Formula	Symmetry	System	Functional	Remark	Result	expt.
La3FeWO6S3	P63/m	-	r²SCAN	-	electron effective mass for density of states calculations 12 m_e; effective density of states for electrons at T = 300 K 1e+21 cm⁻³; E(next same-spin CB) − E(lowest CB) 0.00 eV; effective hole mass 3.3 m_e; m<sub>h</sub>* (DOS) 8.5 m_e; 300 K effective density of valence-band states N<sub>V</sub> 6.2e+20 cm⁻³	-
V	P63/mmc	-	r²SCAN	-	unscreened Drude ħω_p 2.45 eV; minimum principal-axis bare plasma energy ħω_p,min 2.11 eV; energy of the lowest-lying plasmon 11.22 eV; plasmonic quality factor −ε<sub>1</sub>/ε<sub>2</sub> at 633 nm 0.20; solar absorptivity of the opaque material 36 %; visible light transmission (VLT) through a 10 nm film 14 %	V (Im-3m): plasma energy 4.9 eV (295 K, Drude fit)
ordered Ba<sub>2.5</sub>Sr<sub>0.5</sub>Mg<sub>2</sub>	No. 123	(100) facet, SrMg<sub>4</sub> termination above 5 Ba	r²SCAN	-	E<sub>vac</sub> − E<sub>F</sub> 3.1 eV	-
CuZn<sub>2</sub>AlS<sub>4</sub>	No. 121	hole transport	r²SCAN + SOC	-	maximum S²σ/τ at 300 K 15 ×10¹⁰ W/(m K² s); maximum S²σ/τ at 600 K 34 ×10¹⁰ W/(m K² s); maximum S²σ/τ at 900 K 41 ×10¹⁰ W/(m K² s)	-
Ag2ScSn3Te6	C2/m	-	r²SCAN+rVV10	-	Fermi-level density of states g(E<sub>F</sub>) in the presence of SOC 0.25 per eV per atom	-
C40 NbSi<sub>2</sub>	-	at 600 K	r²SCAN	-	cubic anharmonic force as a percentage of the harmonic force at classical thermal displacements 19; percent of heat-carrying phonon scattering due to four-phonon processes 10; Wigner coherence term as a percentage of total κ<sub>L</sub> 2	-
melt-quenched amorphous Te<sub>0.56</sub>Ge<sub>0.23</sub>Sb<sub>0.11</sub>Ag<sub>0.1</sub>	-	-	r²SCAN+rVV10	a learned potential made the glass	density 5.939 g/cm3; Young's modulus E 25.652 GPa; average atomic coordination 3.263; avg. bond length 2.798 Å; formation energy relative to the pure elements 0.040 eV atom⁻¹	-
VFeRuAl	No. 216	electron transport	HSE06 + SOC	-	maximum S²σ/τ at 300 K 7.3 ×10¹⁰ W/(m K² s); maximum S²σ/τ at 600 K 20 ×10¹⁰ W/(m K² s); maximum S²σ/τ at 900 K 34 ×10¹⁰ W/(m K² s)	-
C14 Laves phase NbFe<sub>2</sub>	No. 194	(10-10) facet, Nb<sub>2</sub>Fe termination above 2 Fe	r²SCAN	-	E<sub>vac</sub> − E<sub>F</sub> 4.2 eV	-
film of Pm-3m SrHg(100) on Fm-3m TiN(100)	-	-	r²SCAN+rVV10	-	ideal work of separation 0.969 J m-2; shortest interatomic distance across the interface 2.48 Å; Φ(SrHg) − Φ(TiN) 1.10 eV	-
CaZrIr	No. 129	-	r²SCAN	-	E<sub>f</sub> -0.6 eV atom⁻¹	-
ordered Cd<sub>0.8</sub>Zn<sub>0.2</sub>Te	No. 160	at 300 K	r²SCAN+rVV10	-	lattice thermal conductivity 3.7 W m⁻¹ K⁻¹; lattice contribution to thermal conductivity in the isotopically pure limit 3.7 W m⁻¹ K⁻¹; κ<sub>L</sub> at 100 nm grain size 2.0 W m⁻¹ K⁻¹; lattice thermal diffusivity α<sub>L</sub> 3.1 mm²/s; constant-volume heat capacity 1.21 MJ/(m³ K); heat-capacity-weighted phonon–phonon linewidth in per cent of frequency 2.4	-
CuInPoSe	No. 24	-	r²SCAN+rVV10	-	real part of the dielectric constant at a wavelength of 633 nm 7.2; imaginary relative permittivity (2nk) at 633 nm 8.5	-
Ni<sub>5</sub>PdP<sub>2</sub>	No. 71	-	r²SCAN	-	lightness (L*) 76; colour parameter a* 1; CIE b* 1; CIELAB chroma C* 1	-
PtTe<sub>2</sub>	No. 62	-	r²SCAN+rVV10	-	E<sub>f</sub> -0.3 eV atom⁻¹	PtTe2 (P-3m1): formation enthalpy -81 kJ/mol (powder, 298.15 K, calorimetry)
HfVSb	No. 139	-	r²SCAN	-	average Bader charge of Hf 1.25 e; average Bader charge of V 0.46 e; average Bader charge of Sb -1.71 e	-
IrAg<sub>71</sub>Al<sub>8</sub>	No. 83	-	r²SCAN	-	bulk modulus 107 GPa	-
ordered Ga<sub>0.625</sub>In<sub>0.375</sub>Sb	No. 156	-	PBEsol	-	G<sub>VRH</sub> 24.28 GPa; Hill-averaged Young's modulus 62.16 GPa; elastic stiffness constant C<sub>11</sub> 80.73 GPa; elastic stiffness constant C<sub>12</sub> 33.17 GPa; elastic stiffness constant C<sub>13</sub> 23.98 GPa; elastic stiffness constant C<sub>33</sub> 100.3 GPa	-
CsCl-type RuSi	-	at 600 K	r²SCAN	-	heat-carrier mean free path (median) 7.3 nm; median group speed of heat-conducting phonon modes 3.7 km s⁻¹; median heat-carrier lifetime 2.3 ps	-
ZrCu5 on AlGaSb2(001)	-	-	r²SCAN with HSE06 band edges	this method failed its lab check	Schottky barrier to the conduction band 0.41 eV; Schottky barrier to the valence band 0.44 eV	-
Rb3SrMg2F9	P-3m1	-	r²SCAN	-	average Bader volume of Rb 23.6 Å^3; average Bader volume of Sr 15.8 Å^3; average Bader volume of Mg 4.6 Å^3; average Bader volume of F 15.1 Å^3	-
AgBi<sub>2</sub>InSe<sub>5</sub>	No. 36	-	r²SCAN+rVV10	-	m<sub>h</sub>* along a 0.33 m_e; effective mass of holes in the b direction 2.8 m_e; effective mass of holes in the c direction 4.2 m_e	-
Fe<sub>5</sub>Ni<sub>6</sub>Si	No. 12	-	r²SCAN	-	particle elongation (Gibbs–Wulff construction) 1.005; flatness of the equilibrium crystal habit 1.04; area-averaged γ of the equilibrium crystal shape (ECS) 2.20 J m-2; formation energy at a particle size of 5 nm 0.030 eV atom⁻¹; Wulff crystal sphericity 0.93	-
BaMnBiF	No. 129	-	r²SCAN+rVV10	without LO-TO splitting	maximum zone-center phonon frequency (no LO-TO splitting) 238 cm⁻¹	-
KVCl5	Imm2	-	r²SCAN+U+rVV10	-	E<sub>f</sub> -1.5 eV atom⁻¹	-
ZrPdIn<sub>5</sub>	No. 123	-	r²SCAN	-	DOS at the Fermi level 0.37 per eV per atom	-
Hf<sub>2</sub>VS<sub>4</sub>Te<sub>2</sub>	-	freestanding sheet	r²SCAN	-	DOS within ~0.4 eV of E<sub>F</sub> 0.286 states/eV per atom; near-E<sub>F</sub> spin polarization 62.68 %; maximum site-projected spin moment 1.621 Bohr magnetons	-
MoO<sub>3</sub>	No. 33	point defect Mo<sub>i</sub>	r²SCAN with HSE06 band edges	further charges may be stable	unpaired electron count at charge +6 0.00; unpaired electron count at charge +5 1	-
Na<sub>3</sub>Ag<sub>2</sub>AuF<sub>6</sub>	No. 12	+1.6% biaxial strain in the (001) plane	PBEsol	without LO-TO splitting	maximum zone-center phonon frequency (no LO-TO splitting) 519 cm⁻¹	-
Ba<sub>3</sub>InCl<sub>3</sub>F<sub>6</sub>	No. 176	-	HSE06	-	computed direct band gap 5.74 eV; computed band-gap energy (incl. SOC) 5.72 eV	-
MnCrN<sub>2</sub>	No. 194	-	r²SCAN	-	volume 9 Å³/atom	-
TiO<sub>2</sub>	No. 62	-	r²SCAN shifted to the HSE06 gap	-	long-wavelength index of refraction 1.92; ion-clamped dielectric constant 3.68; RI at 589 nm 1.98; Δn (long-wavelength limit) 0.043; optical anisotropy Δn (589 nm) 0.047; Abbe number 23	TiO2 (P42/mnm): electronic permittivity 6.34 (average over crystal directions); TiO2 (anatase, I41/amd): refractive index 2.5 (rounded value); TiO2 (rutile, P42/mnm): size of the birefringence 0.287 (mean value)